First-principles data

ordered Mg<sub>0.4</sub>Zn<sub>0.6</sub>S [#44] was studied in PET-OMAD-S+D3(BJ) (machine-learned potential), where its formation energy equals -1.11 eV per atom.
Within r2SCAN+rVV10, UO<sub>2</sub>(O<sub>2</sub>)·4H<sub>2</sub>O [#15] is found to have an elastic constant (C11) of 60.0 GPa, an elastic constant (C12) of 20.0 GPa, an elastic constant (C13) of 21.2 GPa, an elastic constant (C22) of 29.9 GPa, an elastic constant (C23) of 19.1 GPa and an elastic constant (C33) of 80.2 GPa.
ZnCo<sub>2</sub>O<sub>5</sub> [#12] was studied in DFT (PBEsol), where its magnetic moment equals 0.00 μB per atom.
Cu<sub>2</sub>ZnSiTeS<sub>3</sub> [#8] was studied in r2SCAN with spin–orbit coupling (remark: The undoped crystal's own electrons and holes change the coefficient by 10 μV/K or more up to 10¹⁸ per cm³ at 900 K, and the second set's often at heavier doping and lower temperature too. Those values hang on the gap, and on giving electrons and holes the same relaxation time. r2SCAN usually makes a gap too narrow. HSE06 gives these bands a gap of 1.84 eV), where its undoped Seebeck coefficient (best conducting, 600 K) equals -293 μV/K, its undoped Seebeck coefficient (best conducting, 900 K) equals -238 μV/K, its undoped Seebeck coefficient (second, 600 K) equals -737 μV/K, its undoped Seebeck coefficient (second, 900 K) equals -506 μV/K, its undoped Seebeck coefficient (third, 600 K) equals -896 μV/K and its undoped Seebeck coefficient (third, 900 K) equals -602 μV/K.
Within DFT (PBEsol), B5N4P [I-4] (+0.8% uniaxial strain along [001]) is found to have a lowest optical phonon at the zone centre (negative if imaginary) of 495.3 cm⁻¹, a mean lattice thermal conductivity at 300 K of 203.3 W/(m K), a lattice thermal conductivity across the c axis at 300 K of 200.2 W/(m K), a lattice thermal conductivity along the c axis at 300 K of 209.6 W/(m K) and a mean lattice thermal conductivity at 300 K with a single isotope of each element of 234.4 W/(m K).
CaSc<sub>2</sub>Cu<sub>3</sub> [#123] was studied in DFT (r2SCAN), where its nearest neighbours (Sc–Cu) equals 2.72 Å and its nearest neighbours (Ca–Cu) equals 3.12 Å.
MgTaN<sub>2</sub> [#141] was studied in DFT (r2SCAN), where its computed band gap equals 0.00 eV.
Cu<sub>2</sub>CdTiS<sub>2</sub>Se<sub>2</sub> [#5] was studied in r2SCAN+rVV10+SOC, where its computed band gap equals 0.77 eV.
Mg<sub>3</sub>Fe<sub>2</sub>O<sub>5</sub> [#2] was studied in r2SCAN+U, where its hole mass (along [1−10]) equals 4.9 m_e.
Within DFT (r2SCAN), Ta<sub>3</sub>MnGa<sub>2</sub>C<sub>2</sub> [#156] is found to have a computed band gap with spin-orbit coupling of 0.00 eV.
Within DFT (r2SCAN), melt-quenched amorphous 69B<sub>2</sub>O<sub>3</sub>·31Al<sub>2</sub>O<sub>3</sub> (remark: a learned potential made the glass) is found to have a static dielectric constant of 4.778.
La3CuNi2O9 [P-3c1] was studied in DFT (r2SCAN), where its formation energy equals -2.42 eV per atom.
Negative charge carriers (e⁻) in NH<sub>4</sub>Al(CO<sub>3</sub>)(OH)<sub>2</sub> [#62] was studied in HSE06 with spin–orbit coupling, where its Seebeck coefficient at 900 K (doping 1e+18 per cm³) equals -597 μV/K, its Seebeck coefficient at 900 K (doping 1e+19 per cm³) equals -400 μV/K, its Seebeck coefficient at 900 K (doping 1e+20 per cm³) equals -214 μV/K and its Seebeck coefficient at 900 K (doping 1e+21 per cm³) equals -82 μV/K.
Within DFT (r2SCAN), In<sub>2</sub>Al [#15] is found to have an elastic constant (C44) of 7.8 GPa, an elastic constant (C55) of 10.9 GPa, an elastic constant (C66) of 9.5 GPa, an elastic constant (C15) of 0.1 GPa, an elastic constant (C25) of 1.1 GPa and an elastic constant (C35) of -3.5 GPa.
Th5Sn3 [P63/mcm] was studied in DFT (r2SCAN), where its volume equals 31.3 Å³ per atom. When Th5Sn3 (P63/mcm) is measured, the volume is 30.53 Å³/atom (diffraction).
Within r2SCAN+rVV10, Rb<sub>2</sub>SnS<sub>3</sub> [#12] is found to have an electron mass (along b) of 0.44 m_e, an electron mass (at 9° from [10−1]) of 0.48 m_e and an electron mass (at 15° from [101]) of 0.65 m_e.
Within r2SCAN with spin–orbit coupling, Y3VFe8 [R3m] is found to have an orbital moments (spins along c, V) of -0.038 μB and an orbital moments (spins along a, V) of -0.036 μB.
ScInSe2 [P63/mmc] (-1% biaxial strain in the (0001) plane) was studied in B1WC, where its volume equals 23.9 Å³ per atom.
Na<sub>7</sub>In<sub>3</sub>Se<sub>8</sub> [#2] was studied in r2SCAN+rVV10 shifted to the HSE06 gap, where its refractive index at long wavelengths equals 2.26, its electronic permittivity equals 5.11, its refractive index at 589 nm equals 2.49, its birefringence at long wavelengths equals 0.069, its birefringence at 589 nm equals 0.102 and its onset of direct absorption at 1 per μm equals 2.24 eV.
DyMn<sub>2</sub>Ge<sub>2</sub> [#139] was studied in DFT (r2SCAN), where its states at the Fermi level equals 0.50 per eV per atom.
LaMg2Ag [Cmcm] was studied in DFT (r2SCAN), where its nearest neighbours (Mg–Ag) equals 2.82 Å and its nearest neighbours (La–Ag) equals 3.05 Å.
A thin (001)-oriented layer of Ba<sub>4</sub>PbAt<sub>4</sub> (film thickness ~11 Å, plane indexed on the ordered lattice) was studied in HSE12, where its ionization energy equals 3.37 eV.
Within hybrid DFT (HSE06), the Zr 3d5/2 core level of La<sub>2</sub>Zr<sub>2</sub>O<sub>7</sub> pyrochlore is found to have a binding energy from the valence band top of 177.52 eV.
Cl<sub>O</sub> in GaO [#92] was studied in hybrid DFT (HSE06), where its transition level above valence band (+1/-1) equals 3.24 eV and its transition level below conduction band (+1/-1) equals 1.62 eV.